First-principles data

Calculations on TiAlY₃S₇ (space group #173) with DFT (r2SCAN) yield a calculated direct gap E_g^dir of 0.24 eV.
Calculations on a dilute Sb impurity in TaN (space group #189) with DFT (r2SCAN) (remark: it replaces Ta) yield a dissolution enthalpy under solute-saturated conditions of 3.12 eV and a volume change ΔV of 4.1 Å³ per solute atom.
With DFT (r2SCAN), we obtain for ordered Ta₁.₅Nb₀.₅CAs (space group #156) a modulus of elasticity in shear of 136 GPa, a Young's modulus of 341 GPa, a negative ratio of transverse to axial strain of 0.25, a mass density of 11.8 g/cm³, a bulk modulus under hydrostatic loading of 227 GPa and a universal anisotropy index A^U of 0.29.
With hybrid DFT (HSE06), we obtain for FeCu₂O₄ (space group #74) a largest unsigned sphere-projected magnetic moment among iron sites of 4.02 Bohr magnetons, a largest unsigned sphere-projected magnetic moment among copper sites of 1.05 Bohr magnetons and a largest unsigned sphere-projected magnetic moment among oxygen sites of 0.43 Bohr magnetons.
With r2SCAN+rVV10, we obtain for C32H36N2O4S2 (space group P-1) a C 2p PDOS per atom integrated over occupied states of 2.8, a band center ε_2p − E_VBM of occupied C states of -5.11 eV, a H 1s PDOS per atom integrated over occupied states of 0.7, a band center ε_1s − E_VBM of occupied H states of -5.38 eV, an O 2p PDOS per atom integrated over occupied states of 4.4 and a band center ε_2p − E_VBM of occupied O states of -4.22 eV.
Calculations on a GaSe/ZrNBr van der Waals heterostructure with r2SCAN+rVV10 with HSE06 band edges (remark: this method failed a lab check: barrier for holes) yield a VBO (ZrNBr relative to GaSe) of -0.674 eV.
With DFT (r2SCAN), we obtain for IrFe₅ (space group #65) a net magnetization of 2.4 μB/atom.
With vdW-DF3-opt2, we obtain for NiCo₂W (space group #123) a near-Fermi-level density of states (DOS, window half-width ≈ 0.4 eV) of 0.821 states/eV per atom.
Calculations on BaZnMnTe3 (space group Cmcm) with r2SCAN+rVV10 yield an average Ba vibrational frequency ω_av of 75 1/cm, an average Zn vibrational frequency ω_av of 134 1/cm, an average Mn vibrational frequency ω_av of 105 1/cm and an average Te vibrational frequency ω_av of 93 1/cm.
With DFT (r2SCAN), we obtain for the (10-1) surface of Ca5CuO6 (space group C2/m) (ending in O over Ca5CuO4) an outward displacement of the outermost O atoms relative to the slab centre of -0.19 Å.
With DFT (r2SCAN), we obtain for Cs3Tl(SO4)2 (space group P-3m1) (remark: without LO-TO splitting) a highest Γ-point phonon frequency of 1182 1/cm.
With DFT (r2SCAN), we obtain for ordered Rh₂ZnSn₀.₅Ge₀.₅ (space group #123) a density of states at the Fermi level of 0.30 per eV per atom.
Calculations on In₃MoNb₁₂ (space group #47) with DFT (r2SCAN) yield a zz component of the Mo electric-field-gradient tensor in its principal axis system of -1.23 ×10²¹ V/m², an EFG asymmetry parameter η at the Mo site of 0.19, a magnitude of C_Q(Mo) of 0.654 MHz and a position of the highest-frequency peak in the molybdenum NQR spectrum of 0.195 MHz.
With DFT (PBEsol), we obtain for AlCrVNb (space group #40) (remark: doubtful: the average over energy may be far from the value at the Fermi level itself, and can even change the other way) a near-Fermi-level density of states (DOS, window half-width ≈ 0.4 eV) of 1.167 states/eV per atom.
Calculations on In₅Rh₂Ba (space group #71) with OFR2 yield a near-Fermi-level density of states (DOS, window half-width ≈ 0.2 eV) of 0.515 states/eV per atom.
With r2SCAN+D4, we obtain for monoclinic CuF2 (space group P21/c) an a of 3.319 Å, a unit-cell parameter b of 4.514 Å, a lattice parameter c of 5.295 Å and a β of 120.70 °. In the lab, it shows a = 3.302, b = 4.56, c = 5.352 Å (295 K, powder X-ray diffraction, on the paper's own axes).